When SrZn2Ti2O7 in Imm2 (at 300 K) is calculated with r²SCAN, the 50% quantile of the κL-weighted phonon frequency distribution for a 100 nm grain size is 78 cm⁻¹ and the 90% quantile of the κL-weighted phonon frequency distribution for a 100 nm grain size is 297 cm⁻¹.

We ran HSE on a neutral Al interstitial in Ga2Al5As7 in Imm2 (28-atom cell, from the pure elements) (remark: doubtful: it includes the strain energy of another functional's geometry) and found that its formation energy is 3.5 eV.

We ran r²SCAN on Co_Al in chalcopyrite copper aluminum disulfide in No. 122 (1 of 8 replaced) and found that its calculated widest DOS gap near the Fermi level EF is 1.096 eV and its calculated E_LUMO − E_HOMO is 0.000 eV. When undoped CuAlS2 (I-42d) is measured, the band gap is 3.49 eV (300 K, optical).

When C11H7N5 in No. 9 is calculated with r2SCAN+rVV10, the elastic constant C46 is 0.5 GPa.

When EuMn2Bi2 in P-3m1 is calculated with HSE12s (remark: not the ground state), the volume per atom is 32 Å³ per atom.

We ran r²SCAN on AgMgRhF6 in No. 163 and found that its nearest-neighbour Rh–F distance is 1.99 angstrom, its nearest-neighbour Mg–F distance is 2.00 angstrom and its nearest-neighbour Ag–F distance is 2.44 angstrom.

We ran r2SCAN with spin–orbit coupling on hole transport in tetragonal Ru2Ge3 (remark: The undoped crystal's own electrons and holes change the coefficient by 10 μV/K or more up to 10¹⁸ per cm³ at 600 K and up to 10¹⁹ at 900 K, and the second set's often at heavier doping and lower temperature too. Those values hang on the gap, and on giving electrons and holes the same relaxation time. HSE06 gives these bands a gap of 0.78 eV) and found that its thermopower S with 1e+18 carriers/cm³ at 600 K is 344 μV K⁻¹, its thermopower S with 1e+19 carriers/cm³ at 600 K is 246 μV K⁻¹ and its thermopower S with 1e+20 carriers/cm³ at 600 K is 92 μV K⁻¹.

We ran HLE17 on C8H6S2 in No. 14 and found that its hole effective mass (harmonic mean over directions) is 7.196 m0.

We ran GGA-PBEsol on CaUSi4 in No. 51 (2/2 SL) (remark: not the ground state) and found that its volume per atom is 18 Å³ per atom.

When Zr2RhPt3Si4 in No. 115 is calculated with r²SCAN, the Drude plasma frequency is 2.58 eV, the RMS Fermi velocity is 4.16 ×10⁵ m/s, the ρ0λ product is 35.9 ×10⁻¹⁶ Ω m², the minimum plasma frequency is 1.97 eV, the highest plasma frequency ωp in any direction is 2.83 eV and the ρ0λ along the best axis is 28.8 ×10⁻¹⁶ Ω m².

We ran HSE on TaZrCN in No. 186 and found that its lowest q = 0 optical phonon frequency ν_opt (minus sign if imaginary) is 76.16 cm⁻¹.

We ran r²SCAN on LaRh3Si2 in No. 191 and found that its zz component of the Si electric-field-gradient tensor in its principal axis system is -3.26 ×10²¹ V/m² and its quadrupole asymmetry parameter for silicon is 0.00.

We ran r2SCAN+rVV10 on CsAgUTe3 in No. 63 and found that its elastic constant C11 is 51.7 GPa, its elastic constant C12 is 16.1 GPa, its elastic constant C13 is 9.3 GPa, its elastic constant C22 is 28.3 GPa, its elastic constant C23 is 15.2 GPa and its elastic constant C33 is 74.3 GPa.

When O_i in YZrN2 in No. 166 is calculated with r²SCAN, the Eb of one added O atom is 1.76 eV, the excess volume of the cell with one added O atom over the pristine cell is 12.1 Å³ and the change in total magnetic moment of the cell on adding one O atom is 0.00 μ_B.

We ran r2SCAN+rVV10 on RbCrP2Se3S4 in No. 5 and found that its formation enthalpy is -0.6 eV per atom.

We ran r²SCAN on Ba3ScMn2O9 in No. 164 (remark: not the ground state) and found that its ρ is 6.170 g/cm^3, its mean nearest-neighbor separation is 2.100 angstrom, its a is 5.645 angstrom, its unit cell dimension c is 6.933 angstrom and its ⟨d⟩ from the Mn site to its 6 NNs is 1.940 angstrom.

We ran r2SCAN+rVV10 on RbNaAgSbSe4 in No. 82 and found that its ρ is 4.53 g/cm^3, its energy above the convex hull of competing phases is 21 meV atom⁻¹ and its cohesive energy Ec is 3.03 eV per atom.

We ran r²SCAN on TlAlS2 in C2/c and found that its calculated bandgap energy is 1.9 eV.

When CsMo3O9 in No. 12 is calculated with r2SCAN+U, the energy above hull (E_hull) is 34 meV atom⁻¹ and the ρ is 4.63 g/cm^3.

When La3Mo2O10 in P1 is calculated with r2SCAN+U and HSE06 (remark: signs depend on the cell's orientation), the piezoelectric modulus d11 is -0.3 pC/N, the piezoelectric modulus d12 is 0.0 pC/N, the piezoelectric modulus d13 is 1.6 pC/N, the piezoelectric modulus d14 is 4.8 pC/N, the piezoelectric modulus d15 is -4.1 pC/N and the piezoelectric modulus d16 is 8.0 pC/N.

We ran PET-OMat-S (machine-learned potential) on Rb2Tl4TaNbSe8 in No. 111 (remark: doubtful: the cell and its end members may not have kept one structure) and found that its formation energy referenced to the I-42m phases of RbTl2NbSe4 and RbTl2TaSe4 is 0.039 meV atom⁻¹.

We ran r²SCAN on CaCuF4 in No. 88 and found that its formation enthalpy is -3.0 eV per atom.

We ran r²SCAN on Ti7O9N2 in No. 12 and found that its K0 is 180 GPa.

We ran r²SCAN on SrY4S5 in No. 12 and found that its luminous transmittance of a 10 nm thick film is 79 %, its hyperbolic window width is 0.10 eV and its average interband ε₂ between 800 and 2500 nm is 24.

We ran LAK on HfZrRh2As2 in No. 160 and found that its volume per atom is 19 Å³ per atom.

We ran r²SCAN on the (101) facet of RuPo2 in No. 58 and found that its surface ionization potential (IP) is 4.5 eV.

We ran r²SCAN on W2Co3Pt4 in No. 12 and found that its elastic constant C44 is 156 GPa, its elastic constant C55 is 107 GPa, its elastic constant C66 is 171 GPa, its elastic constant C15 is 7.6 GPa, its elastic constant C25 is 10.4 GPa and its elastic constant C35 is -42.7 GPa.

We ran r²SCAN on zinc-blende BP in F-43m and found that its average electronic part of the relative permittivity is 8.742, its orientationally averaged refractive index in the long-wavelength limit is 2.957 and its optical anisotropy Δn (ne − no) is 0.000. As measured, it has an electronic permittivity of 8.2 (zinc-blende) and a refractive index of 3.1 (zincblende, 300 K).

We ran r2SCAN+U on orthorhombic nickel arsenate (at a temperature of 300 K) and found that its 50% quantile of the κL-weighted phonon frequency distribution for a 100 nm grain size is 98 cm⁻¹ and its 90% quantile of the κL-weighted phonon frequency distribution for a 100 nm grain size is 209 cm⁻¹.

When TaPtGa in No. 194 is calculated with r²SCAN, the hyperbolic window width is 0.00 eV and the average interband ε₂ between 800 and 2500 nm is 28.

When an Ima2 Ca2Ga2O5 (010)/Cmcm MgTi2O5 (001) junction is calculated with r2SCAN+rVV10, the ideal work of separation (W_sep) is 2.03 J m⁻², the shortest interfacial contact distance is 1.85 angstrom and the interfacial dipole shift is -0.14 eV.

We ran r²SCAN on Mn2Au3Zn in No. 65 and found that its Drude plasma frequency is 5.97 eV, its RMS Fermi velocity is 8.32 ×10⁵ m/s, its ρ0λ product is 12.0 ×10⁻¹⁶ Ω m², its minimum plasma frequency is 5.58 eV, its highest plasma frequency ωp in any direction is 6.17 eV and its ρ0λ along the best axis is 11.2 ×10⁻¹⁶ Ω m².